DFT results

With r2SCAN+rVV10, we obtain for the CuAu(101)–HfSiO4(100) interface an equilibrium interface separation deq of 2.06 Å. With DFT-LDA, we obtain for PdCoPt4 in Pmmm a density of states N(E) averaged over approximately EF ± 0.2 eV of 1.474 states/eV per atom, a spin polarization P close to the Fermi level of -16.15 % and a maximum atom-resolved spin moment of 1.879 μB. Calculations on Na2Li2TaO4 in C2/m, No. 12 with HSE06 hybrid DFT (remark: doubtful: it includes the strain energy of another functional's geometry) yield an enthalpy of formation of -2.10 eV per atom. With rMS-RPBEl, we obtain for CaCo2SiSb in I4mm, No. 107 (+1.2% biaxial strain in the (001) plane) a density of states N(E) averaged over approximately EF ± 0.2 eV of 0.595 states/eV per atom. Calculations on Ba2Ga3Te6O16F5 in P4/mbm, No. 127 with r2SCAN meta-GGA yield a mean atoms-in-molecules (AIM) basin volume for Ba of 23.9 Å3, a mean atoms-in-molecules (AIM) basin volume for Ga of 6.8 Å3, a mean atoms-in-molecules (AIM) basin volume for Te of 18.6 Å3, a mean atoms-in-molecules (AIM) basin volume for O of 14.1 Å3 and a mean atoms-in-molecules (AIM) basin volume for F of 13.1 Å3. With HSE06 hybrid DFT, we obtain for CaMoF6 in R-3, No. 148 an electronic contribution to the dielectric constant of 2.10, a refractive index (RI) of 1.45, a birefringence of 0.016, a reflectance in the transparent region below the gap of 0.034 and an electronic polarizability volume of 8.36 Å³ per formula unit. With r2SCAN meta-GGA, we obtain for a neutral scandium vacancy defect (next to 1 As and 5 S) in Sc4AsS3 in I4/mmm, No. 139 (32-atom cell, from the pure elements) a defect formation enthalpy ΔHf of 1.44 eV. Calculations on CaCdBr4 in C2/m, No. 12 with r2SCAN+rVV10 shifted to the HSE06 gap yield a refractive index n (λ → ∞) of 1.89, an electronic contribution to the dielectric constant of 3.55, an index of refraction n for 589 nm light of 1.93, a long-wavelength refractive-index anisotropy of 0.033, a birefringence Δn at 589 nm of 0.036 and an Abbe no. of 28. Calculations on CoV2S6 in C2/m, No. 12 with r2SCAN+rVV10 yield a highest phonon frequency ω_max of 444 cm^-1, a centroid of the phonon DOS of 264 cm^-1, a Debye temp. (from avg. phonon frequency) of 506 K, a maximum phonon gap width Δω_max of 0 cm^-1, a zero-point energy (ZPE) of 49.0 meV/atom and an isochoric specific heat capacity (298 K) of 0.549 J/(g K). Calculations on a configurationally random alloy of AgCuZnSiS4 in Pc, No. 7 with r2SCAN meta-GGA yield a mean separation between nearest-neighbor silver and sulfur atoms of 2.53 Å and a mean separation between nearest-neighbor copper and sulfur atoms of 2.33 Å. Calculations on PdSiP in C2/m, No. 12 with r2SCAN meta-GGA yield an intensity reflection coefficient at 450 nm of 38 %, an intensity reflection coefficient at 550 nm of 41 %, an intensity reflection coefficient at 633 nm of 43 % and an intensity reflection coefficient at 650 nm of 43 %. Calculations on Cl on O's site in C2H5NaO6P2Zn in P21/c (site 4e at 0.38 0.54 0.08, in equilibrium with the phases into which the crystal would decompose) with r2SCAN+rVV10 with HSE06 band edges yield a defect formation energy E^f for a mid-gap Fermi level of 1.63 eV. In the lab, FeAl (Pm-3m) shows an ordered moment of 0 μB (for Fe). With r2SCAN+SOC, we obtain for CsCl-type FeAl a density of states N(E) averaged over approximately EF ± 0.2 eV of 1.057 states/eV per atom, a maximum atom-resolved spin moment of 0.869 μB and a largest absolute orbital contribution to an atom's magnetic moment of 0.045 μB. With r2SCAN meta-GGA, we obtain for CrFe6Ge in Pm-3, No. 200 a closest Fe–Fe contact distance of 2.29 Å, a Cr–Fe nearest-neighbor distance of 2.58 Å and a Fe–Ge nearest-neighbor distance of 2.59 Å. Calculations on NbWMo2 in P4/mmm, No. 123 with r2SCAN meta-GGA yield an unscreened intraband plasma energy of 7.68 eV, a lowest plasmon energy of 10.95 eV, a LSPR quality factor −ε′/ε″ (λ = 633 nm) of 0.12, a percentage of solar radiation absorbed by an opaque slab of 35 %, a daylight transmission at 10 nm thickness of 18 % and a hyperbolic window width of 0.00 eV. Calculations on BaLaCuS3 in Cmcm, No. 63 with r2SCAN+rVV10 yield an E_hull of 19 meV/atom, an energy of cohesion of 5.30 eV per atom and a theoretical density of 4.87 g/cm3.